formula & symmetry & case & functional & remark & initial state part of the shift [eV] \\
\hline
T′-phase La2CuO4 & - & Cu 2p photoelectron line, reference: copper, in space group 225 & r2SCAN meta-GGA & Divalent Cu's line probably comes out about 1.5 eV too low, so even the shift's sign may be wrong & -0.14 \\
BaLa2PtO5 & P4/mbm & La 3d photoelectron line, reference: fcc lanthanum, in space group 225 & r2SCAN meta-GGA & - & -2.38 \\